First-principles data

[r²SCAN] Ta2AlC MAX phase [P6_3/mmc], non-spin-polarized: volume = 14.3 Å³/atom
[r²SCAN] IrF3 [R-3c]: volume = 12.1 Å³/atom; vs experiment: volume 12.13 Å³/atom (diffraction)